DFT results

Formula  Space group  System  experiment  Theory  Remark  Result
orthorhombic GaYBa₂Te₅  #36  -  volume = 34.73 Å³/atom (153 K, diffraction)  GGA-PBEsol  -  average volume per atom 34.1 Å3/atom
orthorhombic VIn₂O₅  #33  -  -  r²SCAN+U shifted to the HSE06 gap  -  computed onset–gap separation (E_onset − E_gap) 0.49 eV; absorption threshold for vertical transitions at α = 10 μm⁻¹ 2.82 eV; direct absorption coefficient at 589 nm 0.00 per μm; theoretical maximum power conversion efficiency of a 0.5 μm thick solar cell from direct absorption 8.0 %
Pt8Al21  I41/a  -  -  HSE  -  N(E) within ~0.4 eV of E_F 0.168 states/eV per atom
orthorhombic YTeBr  #59  freestanding sheet, 2 layers thick  -  rVV10  -  energy of cleavage 0.27 J/m2
orthorhombic ThMnSe₃  #63  -  -  HSE  -  computed direct gap E_g^dir 1.71 eV; computed band gap including spin-orbit coupling 1.31 eV
tetragonal BiTi₂KTe  #107  -  -  r²SCAN  -  bulk modulus B 25 GPa
cubic AgCs₅Si₃Te₉  #198  -  -  r²SCAN+rVV10  -  D_calc 4.30 g/cm³; formation energy with respect to competing phases 67 meV/atom; E_coh per atom 3.11 eV/atom
monoclinic Rh₂Zr₂Ge  #15  -  -  r²SCAN  -  enthalpy of formation -0.87 eV/atom
Nb5MoMn4  P4/mmm  -  -  GGA-PBEsol  -  enthalpy of formation -0.12 eV/atom
monoclinic Tl₂K₂S₃  #12  -  -  r²SCAN+rVV10  -  E_hull 80 meV/atom; E_coh per atom 3.02 eV/atom; D_calc 4.33 g/cm³; E_form (SOC) -0.748 eV/atom
trigonal TaAl₂C₃  #164  +2% (10-10) biaxial strain, out-of-plane dimension fixed  -  GGA-PBEsol  -  N(E) within ~0.2 eV of E_F 0.298 states/eV per atom; elastic strain energy 13.20 meV/atom; mean in-plane stress (negative in compression) 9.939 GPa
monoclinic Cr₅SrSe₈  #8  -  -  r²SCAN  -  computed width of the forbidden gap in the insulating spin sub-band 1.38 eV
R-3m RbLaSe2(10-14) on R-3m RbNdSe2(10-14)  -  -  -  r²SCAN+rVV10  -  work of separation 0.890 J/m2; minimum distance across the interface d_min 3.00 angstrom; interface dipole Δ -0.127 eV
tetragonal Ru₄MnZr₅  #123  -  -  r²SCAN  -  unscreened Drude plasma energy 3.83 eV; minimum principal-axis bare plasma energy ħω_p,min 3.46 eV; position of the lowest plasmon resonance 12.17 eV; total solar absorptance of an opaque surface 43 %; visible light transmittance of a 10 nm film 21 %; energy width ΔE of the hyperbolic window 0.00 eV
monoclinic Ni₂GeO₆  #12  -  -  G0W0+BSE  -  excitation energy of the lowest-lying bright excitonic state 3.076 eV; refractive index at λ = 589 nm from the Bethe–Salpeter equation 2.835
rhombohedral SnCuNS  #166  -  -  PET-OMat-S (machine-learned potential)  without LO-TO splitting  maximum zone-center phonon frequency (no LO-TO splitting) 518 cm⁻¹
monoclinic Au₂Sr₂Ba  #11  -  -  r²SCAN  -  ratio of absorption cross-section to particle volume for a small sphere suspended in water at wavelengths of 400 to 700 nm 45 μm²/μm³; ratio of absorption cross-section to particle volume for a small sphere suspended in water at wavelengths of 700 to 1350 nm 6.9 μm²/μm³
Tl2SnO3  Pnma  electrons  -  HSE06+SOC  -  Seebeck coefficient at room temperature and a carrier concentration of 1e+18 cm⁻³ -376 μV/K; Seebeck coefficient at room temperature and a carrier concentration of 1e+19 cm⁻³ -206 μV/K; Seebeck coefficient at room temperature and a carrier concentration of 1e+20 cm⁻³ -148 μV/K; Seebeck coefficient at room temperature and a carrier concentration of 1e+21 cm⁻³ -37 μV/K
monoclinic Os₂Y₅O₁₂  #12  -  -  r²SCAN  -  magnetic moment per atom 0.00 μ_B/atom
face-centered cubic Ag(111) on a B2 YAg(111) substrate  -  -  -  r²SCAN+rVV10  -  work of separation 2.07 J/m2; minimum distance across the interface d_min 2.76 angstrom; contact potential difference 1.05 eV
amorphous O-Zr (33.3 at.% Zr, balance O)  -  thallium incorporated on the zirconium site (TlZr), mean value for the sites sampled  -  r²SCAN  the same calculation in HSE06 failed its lab check; a learned potential made the glass  acceptor level (-/0) above E_v 0.46 eV; double acceptor level (2-/-) above E_v 2.83 eV; triple acceptor level (3-/2-) above E_v 1.98 eV; transition level (3-/-) above E_v 2.40 eV
amorphous Hf₀.₇₅Ti₀.₁₆Sr₀.₀₉O₁.₉₁  -  -  -  r²SCAN+rVV10  a learned potential made the glass  Cahill minimum lattice thermal conductivity at room temperature 0.90 W m⁻¹ K⁻¹; Cahill–Pohl κ_min(T → ∞) 1.0 W m⁻¹ K⁻¹; longitudinal speed of sound 4.74 km/s; transverse sound velocity v_t 2.47 km/s
hexagonal GaInO₃  -  under uniaxial strain of -1.5% in the [11-20] direction  unstrained GaInO3 (β-Ga2O3 type, C2/m): band gap = 3.3 eV (approximate)  DD-r²SCANH  -  computed E_gap 4.39 eV
monoclinic C₆H₄Br₂  #14  -  -  r²SCAN+rVV10  -  elastic modulus c44 7.8 GPa; elastic modulus c55 3.6 GPa; elastic modulus c66 4.9 GPa; elastic modulus c15 -0.3 GPa; elastic modulus c25 0.0 GPa; elastic modulus c35 0.0 GPa
amorphous Si₀.₈₂P₀.₁₈O₂.₀₉  -  -  -  r²SCAN+rVV10  a learned potential made the glass  Cahill minimum lattice thermal conductivity at room temperature 1.0 W m⁻¹ K⁻¹; Cahill–Pohl κ_min(T → ∞) 1.1 W m⁻¹ K⁻¹; longitudinal speed of sound 5.51 km/s; transverse sound velocity v_t 3.34 km/s
rhombohedral PbAg₂SrBr₆  #148  -  -  r²SCAN shifted to the HSE06 gap+SOC  -  absorption threshold for vertical transitions at α = 1 μm⁻¹ 3.52 eV; computed onset–gap separation (E_onset − E_gap) 0.06 eV; absorption threshold for vertical transitions at α = 10 μm⁻¹ 3.54 eV; direct absorption coefficient at 589 nm 0.00 per μm; theoretical maximum power conversion efficiency of a 0.5 μm thick solar cell from direct absorption 1.2 %
triclinic MoAg₂CsCl₈  #2  -  -  HSE  -  largest unsigned sphere-projected magnetic moment among molybdenum sites 1.32 μ_B; largest unsigned sphere-projected magnetic moment among chlorine sites 0.21 μ_B; largest unsigned sphere-projected magnetic moment among silver sites 0.16 μ_B
tetragonal Cd₃Hg₂SeS₄  #119  -  -  r²SCAN+rVV10  -  valence-band hole effective mass within the ab plane 0.59 mₑ; c-axis hole effective mass 3.0 mₑ
monoclinic As₂O₃  #9  -  As2O3 (phase not stated): band gap = 4.0 eV (approximate value)  HSE06+D3  -  computed E_gap 5.22 eV
C16H12O2S  P-1  -  -  r²SCAN+rVV10  -  E_hull 203 meV/atom; E_coh per atom 5.25 eV/atom; D_calc 1.49 g/cm³
cubic PdSrF₆  #225  -  -  G0W0+BSE  -  excitation energy of the lowest-lying bright excitonic state 5.300 eV
tetragonal Ag₂CaBa₂  #127  -  -  r²SCAN  -  shear modulus G 10.7 GPa; Young's modulus 27.6 GPa; Poisson coefficient 0.30; D_calc 4.79 g/cm³; bulk modulus −V(∂P/∂V) 22.5 GPa; universal elastic anisotropy index 0.79